Values from experiment

composition	NMR chemical shift (experimental) [ppm]
RbBr (Fm-3m, relative to solid KBr, for Br)	72